We ran r²SCAN+rVV10 and HSE06 on MnInAlSe4 [I-4] and found that its highest thickness-shear piezoelectric coupling K² is 1.8 %, its maximum effective transverse piezoelectric stress constant of a clamped thin film is 0.20 C/m² and its highest figure of merit for piezoelectric energy harvesting is 0.5 GPa.
When V3MoN4 [P-6m2] is calculated with DFT-r2SCAN, the computed energy band gap is 0.00 eV.
When Hg substituting for Cd in Li2CdGeO4 [Pmn21] (1 in 4) is calculated with LAK, the 50th-percentile optical transition energy is 9.796 eV.
When Ag2 B2 Se1 Te3 [C2, No. 5] (under biaxial strain of +3% in the (001) plane) is calculated with DFT-r2SCAN, the computed energy band gap is 1.32 eV.
When strontium metaniobate (SrNb2O6) [Pbcn, No. 60] is calculated with DFT-HSE06, the computed energy band gap is 5.48 eV. In the lab, SrNb2O6 (P21/c) shows a band gap of 4.18 eV (powder, UV-vis diffuse reflectance absorption edge).
We ran DFT-r2SCAN on Sc5Bi3 [Pnma] and found that its total spin magnetic moment with spin-orbit coupling is 1.48 μB per formula unit.
When silver orthovanadate (Ag3VO4) [Pnma, No. 62] is calculated with DD-r²SCANH with spin-orbit coupling, the computed energy band gap is 2.77 eV.
When FrAg3S2 [C2/m] is calculated with DFT-r2SCAN, the V/N is 32.5 Å^3/atom.
We ran DFT-r2SCAN on Nb14S5 [Pnma] and found that its unscreened free-electron (Drude) plasma energy is 1.29 eV, its lowest-energy plasmon is 22.22 eV, its plasmonic figure of merit −ε′/ε″ at 633 nm is 0.06, its opaque-surface solar absorptance α_sol is 38 %, its fraction of daylight transmitted by a 10-nm-thick film is 17 % and its hyperbolic bandwidth is 0.00 eV.
When I1 O1 Rb3 [P63/mmc, No. 194] is calculated with r²SCAN+rVV10 and r²SCAN, the Fröhlich α (electrons) is 3.04, the electron polaron binding energy is 75 meV, the electron effective mass including polaronic renormalisation is 0.62 m_0, the Fröhlich coupling constant α for holes is 10.1 and the averaged LO-phonon energy ELO is 24 meV.
When Mn3 P4 Ru1 Ti1 [Pmc21, No. 26] is calculated with r²SCAN+rVV10, the V/N is 14.5 Å^3/atom.
When Rh on Zn's site in wurtzite ZnO [P63mc] is calculated with DD-RSH-CAM, the zero-phonon line for electron capture in charge state +1 is 2.18 eV, the structural relaxation energy after a defect of charge +1 captures an electron is 1.32 eV, the ⟨ħω⟩ (e⁻ capture, initial q = +1) is 71 meV, the lower bound on the Huang–Rhys factor S for electron capture in charge state +1 is 18.7, the classical barrier for nonradiative electron capture in the +1 charge state is 0.14 eV and the PL peak position for radiative electron capture by the +1 charge state is 0.85 eV.